amorphous Sr2Ta2O7 on 4H-SiC | r²SCAN with hybrid band edges (remark: a learned potential made the glass) | valence-edge offset (hole barrier) 2.72 eV
FrAm2F8 [C2/m] | r²SCAN | electric field gradient V_zz at Fr 4.69 ×10²¹ V/m² | electric field gradient asymmetry η at the francium nucleus 0.35
MgIn2SnAs4 [I-42m] | r²SCAN and r²SCAN+rVV10 | wavenumber of the highest-lying longitudinal polar phonon 304 1/cm
Mg5CdO6 [C2/m], substitutional N on the O site, Wyckoff 4i, x = 0.24, y = 0, z = 0.77, growth conditions giving the defect its lowest formation energy | r²SCAN with HSE06 band edges | formation energy at the VBM for charge state +1 3.05 eV | formation energy at the VBM for charge state 0 4.02 eV | formation energy at the VBM for charge state -1 5.94 eV
ZrNb6Sn6 [P6/mmm] | r²SCAN (remark: metallic, and in good metals electrons carry most of the heat) | bulk/shear modulus ratio 1.47 | longitudinal sound velocity 5.24 km/s | v_t 3.13 km/s | mean acoustic wave velocity 3.46 km/s | θ_Debye 374 K | minimum lattice thermal conductivity 0.84 W/mK
Th2TlH4 [I4/mcm] | r²SCAN | formation energy -0.52 eV per atom
Y4N2Se2S [C2/m] | HSE | calculated direct gap E_g^dir 2.41 eV | calculated band gap including spin-orbit coupling 2.38 eV
KLaSnSe4 [P2_1], 119Sn Mössbauer resonance | r²SCAN+rVV10 | isomeric shift of Sn referred to CaSnO3 or SnO2 1.47 mm/s | tin quadrupole splitting Δ 0.50 mm/s | electric field gradient V_zz at Sn -5.34 ×10²¹ V/m² | electric field gradient asymmetry η at the tin nucleus 0.91
TiNbAl6 [P4/mmm] | r²SCAN | titanium 3d density of states at the Fermi energy per eV per titanium atom 0.84 | niobium 4d density of states at the Fermi energy per eV per niobium atom 0.66 | aluminum 3p density of states at the Fermi energy per eV per aluminum atom 0.079
Sc2(CN2)3 [R-3c] | r²SCAN | formation energy -0.87 eV per atom
Ni7ZnAs2 [I4/mmm] | r²SCAN (remark: metallic, and in good metals electrons carry most of the heat) | bulk/shear modulus ratio 2.92 | longitudinal sound velocity 5.54 km/s | v_t 2.69 km/s | mean acoustic wave velocity 3.02 km/s | θ_Debye 390 K | minimum lattice thermal conductivity 1.1 W/mK
Ba3In2P4 [Pnnm] | r²SCAN+rVV10 | distance between the nearest indium and phosphorus atoms 2.59 angstrom | distance between the nearest barium and phosphorus atoms 3.18 angstrom
Rb2AgBiBr6 [Fm-3m], -1% uniaxial deformation along [111] | HSE06@PBE | calculated direct gap E_g,dir 3.229 eV
V4GaC2As [P-6m2] | r²SCAN | V 3d orbital occupancy per atom 3.9 | V 3d-band center vs. E_F (occupied states) -2.81 eV | Ga 4s orbital occupancy per atom 1.2 | Ga 4s-band center vs. E_F (occupied states) -6.53 eV | Ga 4p orbital occupancy per atom 2.3 | Ga 4p-band center vs. E_F (occupied states) -3.30 eV
Chevrel-phase Mo3S4 | r²SCAN | rigidity modulus 29.2 GPa | Young modulus 77.0 GPa | Poisson ratio 0.32 | density ρ 5.11 g/cc | bulk modulus 70.6 GPa | universal elastic anisotropy index 0.85 [expt.: density 5.2 g/cm³ (X-ray density from lattice parameters)]
Mg2Pt4B [Cmmm], ε_biax = -3% in the (001) plane, all other strains zero | PET-OMAD-S (machine-learned potential) | elastic strain energy 37.35 meV/atom | mean in-plane stress (negative in compression) -14.86 GPa
Cu3Au-type ScPt3 | revPBE+D3 | formation energy -1.09 eV per atom [expt.: formation enthalpy -0.98 eV/atom]
CsSnS3 [P-1], temperature: 300 K | r²SCAN+rVV10 | median speed of heat-carrying phonons along the highest-κ direction 1.6 km/s | median relaxation time of heat-carrying phonons along the highest-κ direction 8.0 ps
Hf5MoRu4 [P4/mmm] | r²SCAN | optical absorption per unit volume of a small spherical particle in water between 400 and 700 nm 12 μm²/μm³ | optical absorption per unit volume of a small spherical particle in water between 700 and 1350 nm 5.0 μm²/μm³
Sc4NbCo5(110) [P4/mmm], 8.7 Å thick layer | r²SCAN+rVV10 | work function 4.14 eV
Ba2ZnHfS5 [Cmc2_1], temperature: 600 K | r²SCAN+rVV10 | size of cubic forces relative to harmonic forces in per cent for classical thermal motion 28 | percentage contribution of four-phonon processes to the scattering of heat-carrying phonons 18 | coherences' conductivity κ_C as a percentage of total lattice thermal conductivity 24
BaRuPF [P4/nmm] | PET-MAD-S 1.6 (machine-learned potential) | formation energy -2.26 eV per atom
Cr3Fe [Pm-3n] | r²SCAN | Fe atomic magnetic moment μ(Fe) 2.34 μB
Tb3CrSe6 [Pnnm] | r²SCAN | hole effective mass along b 0.26 m₀ | c-axis hole mass m_h,c 0.61 m₀ | hole effective mass along the a axis 2.2 m₀